gamma-Na2BeF4 (Pnma) by DFT-HSE06 => calculated smallest valence-to-conduction band separation at the same k-point 9.26 eV
GaAlAsSb (P3m1) by DFT-PBE (remark: without LO-TO splitting) => maximum zone-center phonon frequency (no LO-TO splitting) 312 cm⁻¹
CsCaAlF6 (F-43m) by r²SCAN0 => net spin moment 0.00 μ_B/atom
WRuSi (No. 216) by DFT-PBE => calculated energy band gap 0.00 eV
AlB2-type TaB2 (No. 191) by DFT-PBEsol (remark: without LO-TO splitting) => maximum zone-center phonon frequency (no LO-TO splitting) 813 cm⁻¹
BaAg2O4 (Fmmm) by DFT-r2SCAN => density ρ 5.73 g/cm^3, E_compound − E_competing phases 85 meV/atom, cohesive energy of the solid 3.72 eV atom⁻¹
Ta6C2N (P-31m), (10-12) surface by DFT-r2SCAN => surface energy σ 3.46 J/m^2
cubic LaH2, +3% biaxial strain parallel to (001), zero out-of-plane strain by DFT-PBE => lowest ω_opt(Γ) (< 0 if imaginary) 724.6 cm⁻¹
SrAlSi (No. 187) by r²SCAN, for the best-conducting or the mean polarisation (remark: above a zero of ε1 at 0.90 eV that is too damped to count) => E_pl of the lowest plasmon mode (best-conducting or average polarization) 12.64 eV
NaLiZnSe2 (No. 156) by a calculation of effective masses (r²SCAN on HSE06's structure, without spin-orbit coupling) => average effective mass of holes 1.48 m₀, conduction-band density of states effective mass 0.18 m₀, minimum directional electron effective mass 0.15 m₀, effective electron mass m_n* in the direction of largest mass 0.26 m₀, energy separation to the next conduction band at the CBM 3.05 eV, density of states effective mass of holes m_dh 2.73 m₀
SrCdSn2O6 (No. 146) by DFT-r2SCAN => average volume per atom 13.8 Å³ per atom
Ca4Ga3 (No. 123), element: Li by DFT-r2SCAN => calculated band gap after filling with lithium 0.00 eV
TiNi2Zr (Fm-3m), on the lattice of TiNi2Al by DFT-PBEsol => average nearest-neighbor distance ⟨d_NN⟩ 2.524 Å, mean distance between the zirconium site and the 8 closest atoms 2.524 Å
hexagonal close-packed Re by DFT-r2SCAN => average volume per atom 14.7 Å³ per atom; vs experiment: volume 14.71 Å³/atom (diffraction)
MnF6 (P-1) by r²SCAN+U+rVV10 => density ρ 3.34 g/cm^3
Li2AuSn (No. 216), at a pressure of 8 GPa by TPSS => average volume per atom 15.5 Å³ per atom; vs experiment: Li2AuSn (F-43m) at ambient pressure: volume 16.68 Å³/atom (diffraction)
Ac2BiI2 (No. 166) by rev-vdW-DF2 => monolayer ionization potential 3.77 eV, vacuum-level shift from one side of a freestanding layer to the other 0.00 eV, calculated band gap increase from bulk to freestanding monolayer 0.00 eV, net magnetic moment per unit area of a freestanding monolayer 0 μB per nm²
bcc W, -1% isotropic strain within the (111) plane by DFT-PBE => near-Fermi-level density of states (DOS, window half-width ≈ 0.2 eV) 0.454 states/eV per atom, average Fermi velocity 8.311 10⁵ m/s, direction-averaged Drude plasma frequency 7.900 eV, ħω_p,ab 7.900 eV, c-axis Drude plasma frequency 7.901 eV, ρ_0λ averaged over transport directions 7.728 10⁻¹⁶ Ω m²; vs experiment: W (Im-3m): product of resistivity and mean free path 10.1 10⁻¹⁶ Ω m² (film, by Fuchs' model, Fuchs-Sondheimer fit of resistivity against thickness); unstrained W (Im-3m): plasma energy 6.2 eV (295 K, Drude fit), plasma energy 6.41 eV (Drude fit by eye to infrared optical constants)
NaCl-type RbI by PBE0@PBE => calculated min. direct gap 5.617 eV; vs experiment: band gap 6.1 eV (rocksalt)
CrSbO4 (No. 109), double counting: following, kelvin: 600 by PBEsol+DMFT at 600 K => relative DMFT spectral weight of the magnetic ions at the poorer gap edge (taken as 0 for no gap or a gap set by a wide band) 0.0 %, site-averaged persistent magnetic moment μ_Cr in DMFT 2.9 Bohr magnetons
WMo2 (No. 139) by DFT-PBEsol => average volume per atom 15.4 Å³ per atom
AgAuH2S2 (No. 13) by DFT-HSE06 => calculated energy band gap 3.24 eV
Ag3BiS3 (P-1) by r²SCAN+D4 => density ρ 6.85 g/cm^3
CaCl2 (No. 137) by r²SCAN+rVV10 => average volume per atom 24.7 Å³ per atom; vs experiment: CaCl2 (Pnnm): volume 28.09 Å³/atom (diffraction)